First-principles data

Ta4VW (Pmmm), 2:2 superlattice by r²SCAN+D3(BJ)-ATM -> cell volume per atom 16.8 A^3/atom
BiVO2(SeO3)2 (P21/c) by revTPSS -> cell volume per atom 14.0 A^3/atom; vs measured: volume 13.71 Å³/atom (293 K, diffraction)
FrKPo4 (P4/mmm) by r²SCAN+rVV10 -> absorption cross section per particle volume (C_abs/V) for a small sphere immersed in water, 400 to 700 nm 57 μm²/μm³, absorption cross section per particle volume (C_abs/V) for a small sphere immersed in water, 700 to 1350 nm 0.39 μm²/μm³
EuGa2As2O7 (R32) by r2SCAN (remark: without LO-TO splitting) -> top zone-centre optical mode 954 cm^-1
Ti3RhZn2 (P4mm), (110) surface, 4.4 Å film by PBEsol+DMFT -> largest persistent d-electron local moment in the paramagnet 0.494 μB, largest instantaneous d-shell magnetic moment 1.777 μB, QP mass enhancement 1.331
RbCaIBr2 (P4mm) by r²SCAN+rVV10 -> Ca NQCC (absolute value) 1.54 MHz, frequency of the uppermost Ca NQR line 0.329 MHz, zz component of the I electric-field-gradient tensor in its principal axis system 11.1 ×10²¹ V/m², asymmetry parameter of the electric field gradient at I 0.00, I NQCC (absolute value) 185 MHz, frequency of the uppermost I NQR line 55.6 MHz
KNaLiPS4 (I-4) by r2SCAN -> bandgap (r2SCAN, SOC not included) 3.07 eV
PbTaF7 (P21/m) by r2SCAN -> 6s-projected electron count per Pb site in the occupied bands 1.9, normalized first moment of the occupied Pb 6s projected density of states about the VBM -3.57 eV, 6p-projected electron count per Pb site in the occupied bands 0.6, normalized first moment of the occupied Pb 6p projected density of states about the VBM -3.38 eV, 5d-projected electron count per Ta site in the occupied bands 2.0, normalized first moment of the occupied Ta 5d projected density of states about the VBM -4.10 eV
CaZnBi2 (P4/nmm) by r²SCAN+rVV10 -> imaginary part of the dielectric constant due to interband transitions at 0.5 eV 31, imaginary part of the dielectric constant due to interband transitions at 0.75 eV 13, imaginary part of the dielectric constant due to interband transitions at 1 eV 6.4, imaginary part of the dielectric constant due to interband transitions at 1.25 eV 5.5, imaginary part of the dielectric constant due to interband transitions at 1.5 eV 8.2, imaginary part of the dielectric constant due to interband transitions at 2 eV 13
AsPO4 (Pnma) by r²SCAN+rVV10 -> rms vibrational amplitude of arsenic along a single axis at T = 298 K 0.094 Å, rms vibrational amplitude of phosphorus along a single axis at T = 298 K 0.086 Å, rms vibrational amplitude of oxygen along a single axis at T = 298 K 0.108 Å
Tl3Sc3HfSe8 (R-3m) by r²SCAN+rVV10 -> calculated Eg (direct) 0.74 eV, calculated electronic band gap Eg with SOC included 0.66 eV
C10H10Br4MnN2 (C2/c) by r²SCAN+rVV10 and HSE06 -> centre of the most intense infrared absorption band 3248 cm^-1, intensity of the strongest IR band 3684 km/mol, ΣI_IR 7641 km/mol, highest polar LO phonon frequency 3270 cm^-1
NbWIrPt (Pmmm), 193Ir Mössbauer spectrum by r2SCAN -> Ir Mössbauer shift δ (w.r.t. Ir metal) 0.75 mm/s
CoP2 (P21/c), n-type carriers by HSE06+SOC -> thermopower S with 1e+18 carriers/cm³ at room temperature -671 μV K⁻¹, thermopower S with 1e+19 carriers/cm³ at room temperature -473 μV K⁻¹, thermopower S with 1e+20 carriers/cm³ at room temperature -282 μV K⁻¹, thermopower S with 1e+21 carriers/cm³ at room temperature -107 μV K⁻¹
Cu3AsS4 (Pmn21) by r²SCAN+SOC (remark: The undoped crystal's own electrons and holes change the coefficient by 10 μV/K or more up to 10¹⁸ per cm³ at 300 K, up to 10²⁰ at 600 K and up to 10²⁰ at 900 K, and the second set's often at heavier doping and lower temperature too. Those values, of which some even have their sign reversed, hang on the gap, and on giving electrons and holes the same relaxation time. r2SCAN usually makes a gap too narrow. HSE06 gives these bands a gap of 0.94 eV) -> Seebeck coefficient S of the undoped material at room temperature -227 μV K⁻¹, Seebeck coefficient S of the undoped material at 600 K -99 μV K⁻¹, Seebeck coefficient S of the undoped material at 900 K -31 μV K⁻¹
FeMn2TiO6 (R3) by PBEsol (remark: doubtful: differences from other cells or methods may come from unequal k-meshes, smearings or other settings) -> bulk modulus B0 176 GPa
Li3AgH4S4 (P2) by PET-OMat-S (machine-learned potential) -> formation energy -0.63 eV atom⁻¹
Sr4PbI4 (C2/m) by r²SCAN+rVV10 -> energy above the convex hull 0.0 meV atom⁻¹, cohesive energy Ec 3.39 eV atom⁻¹, ρ 4.64 g/cm3, E_form (SOC) -1.532 eV atom⁻¹
Ca2TaWO6 (P21/m) by r²SCAN+U -> absolute value of the spin moment μS at the W site (SOC included) 1.33 μB
Ba2IrO6 (Fm-3m), (110)-plane biaxial strain: +1.5% by PBEsol -> density of states N(E) averaged over approximately EF ± 0.2 eV 0.592 states/eV per atom, strain energy 2.022 meV atom⁻¹, mean biaxial stress (tension positive) 1.442 GPa
Ca2Pd2ZnAl (Ibam) by r2SCAN -> bare plasma frequency ωpl 4.51 eV, vF,rms 5.75 ×10⁵ m/s, ρ0 × λ 15.9 ×10⁻¹⁶ Ω m², minimum unscreened plasma frequency 2.62 eV, maximum plasma energy ħω_p 5.28 eV, best-axis ρλ 11.9 ×10⁻¹⁶ Ω m²
MgNi2O3(O2) (Cmcm), (021) face, terminated by half a plane of Ni over half a plane of Mg, half a plane of O, half a plane of O, half a plane of O, half a plane of O, half a plane of Mg, half a plane of Ni and O by r2SCAN -> WF 4.98 eV
Fe4Zn5 (I4/mmm) by r2SCAN -> volume dependence of the magnetic moment, ∂ln m/∂ln V 0.58, B 124 GPa
KPu3Cl8 (Pm-3m) by r²SCAN+rVV10 -> volume magnetization μ0M 0.61 T, Fermi-level spin polarization 100 %
CsLiGeF6 (P312) by PBEsol+D3 -> electron effective mass 0.73 mₑ
Tl2NpGeS4 (P2/m) by r²SCAN+rVV10 -> E(VB) − E(VB−1) in the spin channel of the valence-band maximum 0.40 eV
Hf2MnCo3 (R-3m), Ru-on-Co substitution (Ru_{Co}), 1 of 12 replaced by HSE06 (remark: doubtful) -> net spin magnetization integrated over the cell 24.24 μB
ScTi2PtN (I4/mcm), (100) surface, 5.7 Å film by PBEsol+DMFT -> largest persistent d-electron local moment in the paramagnet 0.244 μB, largest instantaneous d-shell magnetic moment 1.611 μB, QP mass enhancement 1.220
Ca5MgGa2 (I4/mcm) by r2SCAN -> magnetic moment 0.04 μ_B/atom
amorphous Al25Si12.5O62.5, Cr-on-Si substitution (Cr_{Si}) by HSE06 (remark: this method missed its lab check; a learned potential made the glass; HSE06 spreads holes too much in silica; often inside a band) -> σ[ε_vert(0→+1) − E_VBM] over sites 0.23 eV, σ[ε_vert(-1→-2) − E_VBM] over sites 0.45 eV
Zn3TeSe2 (Cc), antisite Te on the Zn sublattice (Te_{Zn}), 4a (0.03, 0.41, 0.02) by r²SCAN+rVV10 with HSE06 band edges -> zero-phonon line for electron capture in charge state +1 1.33 eV, E_rel (e⁻ capture at q = +1) 0.39 eV, average phonon energy for electron capture in charge state +1 18 meV, classical electron capture barrier ΔEb (initial charge +1) 0.56 eV, peak photon energy emitted if electron capture by the +1 charge state is radiative 0.94 eV, PL band width W(300 K) for electron capture by the +1 state 0.34 eV
Sr2VO3 (P-3m1) by r²SCAN+D3(BJ) (remark: not the ground state) -> magnetic moment 0.50 μ_B/atom